Formula, Symmetry, Case, Theory, Remark, Result, measured
hexagonal RbSe3Ta, "P63mc, No. 186", -, HSEsol, -, cell volume per atom 29 Å³/atom, -
K2GeTeO6, R3, -, DFT-HSE06, -, calculated band gap Eg 4.8 eV, -
Ga-doped 4H-SiC (10^20.6 cm⁻³) grown at 1525 °C with an anion share of 0.8, -, -, VASP (PBEsol with hybrid band edges), "in holes, at the solubility limit", log10 of the doping limit in cm⁻³ 15.04, -
HgMgBi, P4/nmm, -, MS2, -, E_f -0.1 eV per atom, -
cubic gadolinium trihydride (GdH3), "Fm-3m, No. 225", -, DFT-r2SCAN, -, density 7.44 g/cm3; ΔE vs. competing phases 57 meV/atom; E_coh 3.37 eV per atom; D(EF) 0.05 per eV per atom, GdH3 (P-3c1): density = 6.57 g/cm³
TaAlRu2, P4/mmm, -, MACE-MPA-0 (machine-learned potential), -, cell volume per atom 15 Å³/atom, -
antifluorite rubidium telluride, -, -, DFT-PBE, -, cell volume per atom 53 Å³/atom, -
KLi2SbS4, I-42m, -, DFT-r2SCAN, -, density 2.62 g/cm3; ΔE vs. competing phases -9 meV/atom; E_coh 3.33 eV per atom, -
orthorhombic strontium metatantalate (SrTa2O6), "Aea2, No. 41", -, DFT-PBE, -, density 7.26 g/cm3; ΔE vs. competing phases 36 meV/atom; E_coh 7.06 eV per atom, -
GaAlSiO4, Pna21, -, DFT-r2SCAN, -, cell volume per atom 14 Å³/atom, -
monoclinic ordered Ga1.5Al0.5O3, "Cm, No. 8", "neutral V(O) center (site 5 of 6), 30-atom cell, from the pure elements", DFT-PBE, doubtful: it includes the strain energy of another functional's geometry, energy of formation 3.6 eV, -
rhombohedral Br2Cl2MnRb, "R-3, No. 148", -, DFT-PBE, -, E_f -1.2 eV per atom, -
trigonal Ge2O7Rb2Si2, "P-3m1, No. 164", -, r2SCAN+rVV10, -, E_f -2.4 eV per atom, -
NaInSe2, R-3m, -3.6% biaxial strain in the (0001) plane, HSE06@PBE, -, calculated band gap Eg 1.6 eV, -
Rb2Sb2Al2O7, P-3m1, -, r2SCAN+rVV10, -, calculated band gap Eg 3.8 eV, -
Na2PdH6, Fm-3m, -, DFT-r2SCAN, -, mh* along the heaviest direction 1.12 m_0; VB1–VB2 splitting at the VBM 0.65 eV; minimum energy separation to the next conduction band for states near the CBM 3.60 eV; minimum energy spacing between the highest and second-highest valence bands near the band edge 0.00 eV; complexity factor Nv*K* for holes 21.6, -
trigonal Be3GeLi2N4, "P-3m1, No. 164", -, DFT-r2SCAN, -, B0 128 GPa, -
VO2F, Cc, -, r2SCAN+rVV10, -, density 3.63 g/cm3; E_coh 5.55 eV per atom, -
tetragonal ordered Mn3Ga0.5Al0.5C, "P4/mmm, No. 123", -, DFT-r2SCAN, -, density 6.00 g/cm3; ΔE vs. competing phases -27 meV/atom; E_coh 4.29 eV per atom; D(EF) 0.36 per eV per atom, -
tetragonal CdNaSi, "P4/nmm, No. 129", -, PET-MAD-S 1.6 (machine-learned potential), -, E_f 0.1 eV per atom, -
orthorhombic tritin tetroxide (Sn3O4), "Aea2, No. 41", -, DFT-r2SCAN, -, E_f -1.6 eV per atom, -
monoclinic LiO2Sb, "C2/c, No. 15", -, DFT-HSE06, -, calculated lowest direct bandgap 3.13 eV, -
B2 GaRu, Pm-3m, -, DFT-PBEsol, -, cell volume per atom 13 Å³/atom, volume = 13.64 Å³/atom (diffraction)
O3-NaO2Sc, -, "+2% biaxial strain in the (0001) plane, other dimensions held", DFT-PBEsol, -, mean nearest-neighbour (NN) spacing 2.225 angstrom; minimum distance from O to its nearest neighbors 2.146 angstrom; longest O bond length in the first coordination shell 2.146 angstrom, -